| Compound | Space group | Case | Method | Remark | Result | experiment |
|---|---|---|---|---|---|---|
| BaCo(SeO4)2 | R-3 | - | HSE06 hybrid DFT | - | high-frequency dielectric constant 3.09; RI 1.76; linear birefringence 0.050; R (below Eg) 0.076; electronic polarizability volume 16.2 Å³ per formula unit | - |
| ZnSc2O4 | Fd-3m | - | HSE06 hybrid DFT | - | high-frequency dielectric constant 3.82; RI 1.96; linear birefringence 0.000; R (below Eg) 0.104; electronic polarizability volume 9.61 Å³ per formula unit | - |
| TcI3Cl | C2/m | - | r²SCAN+rVV10 | - | absolute value of the nuclear quadrupole coupling constant of chlorine 28.2 MHz; Cl NQR frequency ν_NQR (highest line) 14.1 MHz | - |
| calcium magnesium cobalt hydride CaMg3Co2H12 | P-4m2 | - | r2SCAN meta-GGA | - | magnetic moment 0.0 μB/atom | - |
| Zn14FeS6Se9 | P1 | - | r2SCAN meta-GGA | - | largest atomic spin magnetic moment 3.391 μB | - |
| palladium fluoride PdF4 | Fdd2 | Li interstitial (Li_{i}), in equilibrium with the host's decomposition products | r²SCAN with HSE06 band edges | further charges may be stable | formation energy (charge +1, Fermi level at VBM) -1.13 eV | - |
| 1T-PtS2 | - | strained +3.38% in shear between [1-100] and [0001] | rVV10 | - | lowest zone-centre optic mode frequency (negative when imaginary) 273.2 cm-1 | - |
| ScZrRuFe | F-43m | (110) surface, 8.9 Å film | PBEsol+DMFT | - | long-time d-shell moment in the paramagnet (maximum over sites) 1.743 μB; largest instantaneous d-shell magnetic moment 2.279 μB; ratio of the quasiparticle effective mass to the band mass 2.390 | - |
| Sc6AgAu5 intermetallic | Cmmm | - | r2SCAN meta-GGA | - | E_f -0.8 eV per atom | - |
| CuSCN | P63mc | interstitial N, in equilibrium with the phases into which the crystal would decompose | r²SCAN with HSE06 band edges | - | formation energy (charge -3, Fermi level at VBM) 8.62 eV | - |
| VFeIr6 intermetallic | P4/mmm | - | r2SCAN meta-GGA | - | electric field gradient (EFG) Vzz at vanadium nuclei 0.09 ×10²¹ V/m²; absolute value of the nuclear quadrupole coupling constant of vanadium 0.111 MHz; V NQR frequency ν_NQR (highest line) 0.022 MHz; electric field gradient (EFG) Vzz at iron nuclei -0.92 ×10²¹ V/m² | - |
| Ca2AgZn16 intermetallic | R3m | - | r2SCAN meta-GGA | - | interband part of Im ε(ω) at a photon energy of 0.5 eV 156; interband part of Im ε(ω) at a photon energy of 0.75 eV 75; interband part of Im ε(ω) at a photon energy of 1 eV 44; interband part of Im ε(ω) at a photon energy of 1.25 eV 30; interband part of Im ε(ω) at a photon energy of 1.5 eV 27; interband part of Im ε(ω) at a photon energy of 2 eV 24 | - |
| Sc8PTe3S3 | R-3m | - | r2SCAN meta-GGA | - | electric field gradient (EFG) Vzz at phosphorus nuclei -0.33 ×10²¹ V/m²; P quadrupolar asymmetry parameter ηQ 0.00; electric field gradient (EFG) Vzz at tellurium nuclei 6.12 ×10²¹ V/m²; Te quadrupolar asymmetry parameter ηQ 0.91; electric field gradient (EFG) Vzz at sulfur nuclei -0.79 ×10²¹ V/m²; S quadrupolar asymmetry parameter ηQ 0.62 | - |
| K2GeAs2 | Ibam | - | HSE06 hybrid DFT | - | crystallographic density Dx 3.200 g/cm^3; mean NN distance 2.843 angstrom; a 7.064 angstrom; lattice parameter b 13.40 angstrom; lattice parameter c 6.595 angstrom; average distance from Ge to its 4 nearest neighbors 2.459 angstrom | a = 7.028, b = 13.292, c = 6.548 Å (diffraction, on the paper's own axes) |
| CuNCO | P21/m | - | rev-vdW-DF2 | doubtful: it relaxed to a cell whose proportions differ from the given one's by over 8% | calculated bandgap energy 2.9 eV | - |
| Mg2NiO4 | P4122 | - | r2SCAN meta-GGA | - | E_f -2.1 eV per atom | - |
| BaPdIn2Sn intermetallic | I4mm | (101) face, top layer Ba, then In | r2SCAN meta-GGA | - | workfunction 2.0 eV | - |
| AuScS2 | R3m | - | r²SCAN shifted to the HSE06 gap | - | long-wavelength refractive index 2.96; high-frequency dielectric constant 8.79; index of refraction at 589 nm 3.50; birefringence in the long-wavelength limit 0.320; double refraction for 589 nm light 0.429; photon energy hν at the 1 per micron onset of direct absorption 2.42 eV | - |
| cesium zinc hydride Cs3ZnH5 | I4/mcm | Cs-site K (KCs), 8h position, fractional coordinates 0.18, 0.68, 0 | HSE06 hybrid DFT | - | transition level (2+/0) above Ev 0.96 eV; transition level (2+/0) below Ec 2.75 eV | - |
| potassium tin arsenide KSnAs | P63mc | - | r²SCAN and r²SCAN+rVV10 | signs depend on the cell's orientation | Pockels coefficient r33 5.97 pm/V; Pockels coefficient r51 0.79 pm/V; Pockels coefficient r13 -0.34 pm/V | - |
| molybdenum cobalt boride Mo2CoB2 | Immm | - | HSE06 hybrid DFT | - | volume 10 Å³ per atom | - |
| sodium lithium uranium selenide Na2LiUSe4 | Fmmm | - | HSE06 hybrid DFT | - | calculated Eg (direct) 1.70 eV | - |
| Cr2Ru3Ga | P4/mmm | - | SevenNet-0 (machine-learned potential) | - | c44 46.66 GPa; polycrystalline Poisson's ratio ν (Hill average) 0.404; isotropic aggregate VP 5.601 km s⁻¹; shear sound speed (polycrystalline) 2.250 km s⁻¹; θD^el 320.6 K | - |
| cadmium oxide CdO | P63/m | (0001) face, film thickness 3.7 Å | DFT (PBEsol) | - | surface ionization potential (IP) 6.1 eV | - |
| NiIn2GeO6 | C2221 | - | r²SCAN+U | - | calculated bandgap energy 1.9 eV | - |
| bixbyite Y2O3 | - | Ge-N pair (GeY–NO) | PBE0 | some electrons of Ge_Y–N_O(-3) may be the host's own | triple acceptor level (2-/3-) above Ev 5.88 eV | - |
| potassium sodium gallium antimonide KNaGa2Sb8 | Pmn21 | (001) face | r²SCAN+rVV10 | - | surface energy γ 0.5 J/m² | - |
| Sr2Au5Al5 intermetallic | Amm2 | - | r2SCAN meta-GGA | - | elastic tensor component C11 134 GPa; elastic tensor component C12 48.5 GPa; elastic tensor component C13 62.7 GPa; elastic tensor component C22 122 GPa; elastic tensor component C23 71.6 GPa; elastic tensor component C33 132 GPa | - |
| scandium tin antimonide Sc6SnSb5 | C2/m | - | r²SCAN+rVV10 | - | intraband plasma frequency 2.95 eV; root-mean-square Fermi velocity 6.19 ×10⁵ m/s; ρ0 × λ 36.7 ×10⁻¹⁶ Ω m²; lowest plasma frequency ωp 2.92 eV; ħω_p (max) 2.98 eV; ρλ product along the best axis 36.0 ×10⁻¹⁶ Ω m² | - |
| BaMn2P2 | I4/mmm | - | r2SCAN meta-GGA | - | energy above the convex hull 0.0 meV per atom; cohesive energy (E_coh) 4.10 eV per atom; crystallographic density Dx 4.82 g/cm^3 | - |
| titanium vanadium platinum sulfide TiVPtS6 | Cm | - | r²SCAN+D3(BJ) | - | E_f -1.0 eV per atom | - |
| Ni3Rh2Ga8 | Cmmm | - | r2SCAN meta-GGA | - | resistivity–mean free path product along the worst axis 17.1 ×10⁻¹⁶ Ω m² | - |